Formula & Symmetry & System & Method & Remark & Result & lab value \\
\hline
EuRu2P2 & I4/mmm & - & r2SCAN meta-GGA & - & volume per atom 17 Å^3/atom & - \\
Rb3Pt2Sc3S10 & Cm & - & r²SCAN+rVV10 & - & crystallographic density D$_{x}$ 4.07 g cm⁻³; energy relative to the most stable decomposition products 19 meV/atom; E$_{coh}$ 4.71 eV/atom & - \\
AuAgZn2 & Fm-3m & - & DFT (PBEsol) & without LO-TO splitting & top zone-centre optical mode 156 1/cm & - \\
Cs$_{4}$I$_{3}$Br & #229 & at 1.5 GPa & DFT (PBE) & - & ε$_{s}$ 8 & - \\
PtS2 & P-3m1 & sheet, 1 layer & PBE+D3(BJ) & - & cleaving energy 0.6 J m⁻² & - \\
KAlSi & #216 & - & HSE06 hybrid DFT & - & theoretical E$_{gap}$ 0.7 eV & - \\
TiW$_{2}$ & #139 & - & r2SCAN meta-GGA & - & crystallographic density D$_{x}$ 14.44 g cm⁻³; E$_{coh}$ 6.90 eV/atom; electronic density of states at the Fermi level N(E$_{F}$) 0.97 per eV per atom & - \\
GdB2C2 & P4/mbm & - & r2SCAN meta-GGA & - & maximum local moment m$_{max}$ 6.97 Bohr magnetons; volume magnetization μ$_{0M}$ 0.00 T; unsigned degree of spin polarisation at E$_{F}$ 0.0 %; ferromagnetic stabilization energy relative to the lowest competing magnetic order -6 meV per magnetic atom & - \\
TaSCl$_{2}$ & #12 & - & HSE06 hybrid DFT & - & theoretical E$_{gap}$ 0.3 eV & - \\
alpha-germanium monotelluride & - & -3% uniaxial strain along [1-100] & SevenNet-l3i5 (machine-learned potential) & - & volume per atom 28 Å^3/atom & unstrained GeTe (Fm-3m): volume 26.81 Å³/atom (diffraction) \\
SnGeCO & #156 & - & SevenNet-0 (machine-learned potential) & - & c$_{11}$ -37.89 GPa; c$_{12}$ 317.9 GPa; c$_{13}$ 79.86 GPa; c$_{33}$ 144.5 GPa; c$_{44}$ -270.7 GPa & - \\
Ce6GdTh & I4mm & - & r2SCAN meta-GGA & - & shear modulus of elasticity 24.8 GPa; Young's modulus 50 GPa & - \\
SrLaNiO$_{4}$ & #65 & - & r2SCAN meta-GGA & - & crystallographic density D$_{x}$ 6.40 g cm⁻³; E$_{coh}$ 5.77 eV/atom & - \\
herzenbergite (tin(II) sulfide) & - & - & r2SCAN meta-GGA & - & crystallographic density D$_{x}$ 4.70 g cm⁻³; E$_{coh}$ 3.52 eV/atom & density 5.08 g/cm³ (288 to 298 K), cohesive energy 682 kJ/mol, or 3.53 eV per atom (heats of formation) \\
ZrNbN & #156 & - & r2SCAN meta-GGA & - & Debye temperature derived from elastic moduli 514.9 K & - \\
2H-tantalum(IV) sulfide & #194 & - & r²SCAN+rVV10 & - & E$_{f}$ -1.2 eV/atom & formation enthalpy -354 kJ/mol (powder, Kubaschewski's thermochemical tables) \\
InGaTe5 & I-4 & - & r²SCAN+rVV10 & - & volume per atom 33 Å^3/atom & - \\
SnGeSi4O12 & C222 & - & MACE-MPA-0 (machine-learned potential) & - & E$_{f}$ -2.5 eV/atom & - \\
Cd2ScSbO6 & R3 & - & HSE06 hybrid DFT & - & volume per atom 13 Å^3/atom & - \\
CsAu$_{3}$Se$_{2}$ & #164 & -1.5% biaxial strain in the (10-10) plane & HSE06@PBE & - & theoretical E$_{gap}$ 2.0 eV & - \\
CaEu$_{3}$Ni$_{4}$ & #156 & - & r2SCAN meta-GGA & the magnetic order is undecided & maximum local moment m$_{max}$ 6.88 Bohr magnetons; volume magnetization μ$_{0M}$ 1.24 T; unsigned degree of spin polarisation at E$_{F}$ 38 % & - \\
zincblende beryllium selenide & #216 & - & DFT-LDA & - & volume per atom 16 Å^3/atom & - \\
ZrTaAl$_{2}$ & #123 & - & r2SCAN meta-GGA & doubtful & mean magnitude of the group velocity on the Fermi surface 5.165 10⁵ m/s & - \\
Cs$_{4}$Co$_{2}$Fe$_{2}$O$_{9}$ & #147 & - & r2SCAN meta-GGA & - & crystallographic density D$_{x}$ 4.20 g cm⁻³; E$_{coh}$ 4.33 eV/atom & - \\
WIr$_{2}$Ag & #123 & - & r2SCAN meta-GGA & - & c$_{13}$ 168.7 GPa; c$_{33}$ 307.2 GPa; c$_{44}$ 104.1 GPa; direction-averaged Drude plasma frequency 7.157 eV; unscreened plasma energy in the basal plane 7.771 eV; ħω_p,c 5.735 eV & - \\
lithium metavanadate & #161 & - & DD-r²SCANH & - & E$_{g}$^dir − E$_{g}$ (DD-r2SCANH) 0.31 eV & - \\
KSnP & #160 & - & r²SCAN+rVV10 & - & net magnetic moment μ 0.0 μ_B/atom & - \\
BaCuScTe$_{3}$ & #63 & - & r2SCAN meta-GGA & - & crystallographic density D$_{x}$ 5.88 g cm⁻³; energy relative to the most stable decomposition products -23 meV/atom; E$_{coh}$ 4.16 eV/atom & - \\
zincblende aluminium phosphide & - & - & PBEsol+D3(BJ) & - & volume per atom 20 Å^3/atom & - \\
beta-lead tellurite & - & - & r²SCAN+rVV10 & - & E$_{f}$ -1.3 eV/atom & - \\
Cs$_{3}$KCuCl$_{5}$ & #99 & - & rev-vdW-DF2 & - & volume per atom 33 Å^3/atom & - \\
Sr2Nb2O7 & Ima2 & - & r²SCAN, of the electrons alone, at long wavelengths & - & index of refraction (n) 2.143; refractive index anisotropy (Δn) 0.067 & Sr2Nb2O7 (Cmc21): refractive index 2.17 (at 589 nm, greatest principal value) \\